Within GGA-PBEsol, osbornite (titanium mononitride) (TiN) is found to have a mean linear thermal expansion coefficient at 300 K of 6.707 10⁻⁶/K, a mean Grüneisen parameter at 300 K of 1.842, a heat capacity at constant pressure at 300 K of 37.36 J/(mol K) and an entropy at 298.15 K of 29.84 J/(mol K). As measured, it has a linear thermal expansion coefficient of 9.4 10⁻⁶/K (B1-NaCl), a heat capacity of 37.07 J/(mol K) (rock-salt, 298 K) and a standard entropy of 7.24 cal/(mol K) (298 K, nonstoichiometric compound).
orthorhombic cadmium(II) sulfide (CdS) (Cmc2$_1$) was studied in PET-OMAD-S (machine-learned potential), where its mean linear thermal expansion coefficient at 300 K equals 3.200 10⁻⁶/K, its mean Grüneisen parameter at 300 K equals 0.372, its heat capacity at constant pressure at 300 K equals 46.38 J/(mol K) and its entropy at 298.15 K equals 73.28 J/(mol K). When CdS (P63mc) is measured, the linear thermal expansion coefficient is 4.2 10⁻⁶/K (300 to 343 K), the Grüneisen parameter is 0.61 (298 K) and the heat capacity is 48.68 J/(mol K) (298.15 K). When CdS (greenockite, P63mc) is measured, the standard entropy is 70.3 J/(mol K).
tetragonal Ru$_2$TiSc (P4/mmm) was studied in GGA-PBEsol, where its mean linear thermal expansion coefficient at 300 K equals 7.874 10⁻⁶/K, its mean Grüneisen parameter at 300 K equals 1.778, its heat capacity at constant pressure at 300 K equals 94.36 J/(mol K) and its entropy at 298.15 K equals 114.08 J/(mol K).
Within LDA, BeZnSe2 (P-4m2) is found to have a mean linear thermal expansion coefficient at 300 K of 6.977 10⁻⁶/K, a mean Grüneisen parameter at 300 K of 0.854, a heat capacity at constant pressure at 300 K of 87.56 J/(mol K) and an entropy at 298.15 K of 113.16 J/(mol K).
Within GGA-PBE, tetragonal Rb$_2$BrCl (P4/mmm) is found to have a mean linear thermal expansion coefficient at 300 K of 44.93 10⁻⁶/K, a mean Grüneisen parameter at 300 K of 1.717, a heat capacity at constant pressure at 300 K of 105.52 J/(mol K) and an entropy at 298.15 K of 211.96 J/(mol K).
Within GGA-PBEsol, NaCl-type lanthanum antimonide (LaSb) is found to have a mean linear thermal expansion coefficient at 300 K of 10.10 10⁻⁶/K, a mean Grüneisen parameter at 300 K of 1.434, a heat capacity at constant pressure at 300 K of 49.66 J/(mol K) and an entropy at 298.15 K of 87.14 J/(mol K).
Within PET-OMAD-S (machine-learned potential), hexagonal Ta$_3$HfB$_8$ (P6/mmm) is found to have a mean linear thermal expansion coefficient at 300 K of 6.543 10⁻⁶/K, a mean Grüneisen parameter at 300 K of 1.692, a heat capacity at constant pressure at 300 K of 202.0 J/(mol K) and an entropy at 298.15 K of 188.6 J/(mol K).
Within GGA-PBEsol, cubic NiSc (Pm$\bar{3}$m) is found to have a mean linear thermal expansion coefficient at 300 K of 12.25 10⁻⁶/K, a mean Grüneisen parameter at 300 K of 1.667, a heat capacity at constant pressure at 300 K of 49.04 J/(mol K) and an entropy at 298.15 K of 69.24 J/(mol K).
chalcopyrite silver aluminium telluride (AgAlTe2) was studied in PET-OMAD-S (machine-learned potential), where its mean linear thermal expansion coefficient at 300 K equals 5.723 10⁻⁶/K, its mean Grüneisen parameter at 300 K equals 0.624, its heat capacity at constant pressure at 300 K equals 94.72 J/(mol K) and its entropy at 298.15 K equals 167.48 J/(mol K).
Within PET-OMAD-S (machine-learned potential), rocksalt calcium sulphide (CaS) is found to have a mean linear thermal expansion coefficient at 300 K of 12.22 10⁻⁶/K, a mean Grüneisen parameter at 300 K of 1.297, a heat capacity at constant pressure at 300 K of 46.78 J/(mol K) and an entropy at 298.15 K of 56.82 J/(mol K). Experiment gives it a linear thermal expansion coefficient of 14.7 10⁻⁶/K (273 to 1123 K), a heat capacity of 47.4 J/(mol K) (300 K) and a standard entropy of 57 J/(mol K) (single crystal).
c-boron arsenide (BAs) was studied in GGA-PBEsol, where its mean linear thermal expansion coefficient at 300 K equals 3.930 10⁻⁶/K, its mean Grüneisen parameter at 300 K equals 0.796, its heat capacity at constant pressure at 300 K equals 34.38 J/(mol K) and its entropy at 298.15 K equals 31.68 J/(mol K). In the lab, it shows a linear thermal expansion coefficient of 3.85 10⁻⁶/K (zinc blende, 298 K, temperature-dependent X-ray diffraction), a Grüneisen parameter of 0.84 (300 K, from measured expansion), a heat capacity of 31.4 J/(mol K) (zincblende, 300 K) and a standard entropy of 31.5 J/(mol K) (298 K).
Within GGA-PBE, tetragonal Na$_2$BrCl (P4/mmm) is found to have a mean linear thermal expansion coefficient at 300 K of 45.83 10⁻⁶/K, a mean Grüneisen parameter at 300 K of 1.844, a heat capacity at constant pressure at 300 K of 104.32 J/(mol K) and an entropy at 298.15 K of 166.24 J/(mol K).